Laboratory data

Task: give the experimental result for Ho5Co4Si14 (P21/c, Z = 2, diffraction).
Answer: cell volume 738.9 Å³, or 16.06 Å³ per atom

Q: What cell volume has been measured for Sm2Zn17 (R-3m, hexagonal axes, Z = 3, diffraction)?
A: 929.5 Å³, or 16.31 Å³ per atom.

Task: give the experimental result for C5H5O2S (P-1, Z = 2, 296 K, diffraction).
Answer: cell volume 267.6 Å³, or 10.29 Å³ per atom

Task: give the experimental result for LaMnAsO (P4/nmm, Z = 2, quoted from Nientiedt et al. 1997).
Answer: cell volume 153.6 Å³, or 19.20 Å³ per atom

Q: What cell volume has been measured for BaCu3O4 (Cmmm, Z = 2, diffraction)?
A: 239.4 Å³, or 14.97 Å³ per atom.

Q: What cell volume has been measured for LiCdP (MgAgAs type, F-43m, 12 atoms per cell)?
A: 227 Å³, or 18.92 Å³ per atom.

Q: What cell volume has been measured for PrB3O6 (C2/c, 40 atoms per cell, diffraction)?
A: 409.4 Å³, or 10.23 Å³ per atom.

Q: What cell volume has been measured for CuH16C4I6N4 (Ibam, 124 atoms per cell, 293 K, diffraction)?
A: 1871 Å³, or 15.09 Å³ per atom.

Q: What cell volume has been measured for TcH3C2Cl2O2 (P-1, Z = 2, 100 K, diffraction)?
A: 275.4 Å³, or 13.77 Å³ per atom.

Task: give the experimental result for CaWO4 (tetragonal, I41/a, 24 atoms per cell).
Answer: cell volume 314.4 Å³, or 13.10 Å³ per atom

Task: give the experimental result for Sr3Al2O6 (Pa-3, 264 atoms per cell, 300 K).
Answer: cell volume 3986 Å³, or 15.10 Å³ per atom

Task: give the experimental result for Fe3P (Fe3P type, I-4, Z = 8).
Answer: cell volume 370.1 Å³, or 11.57 Å³ per atom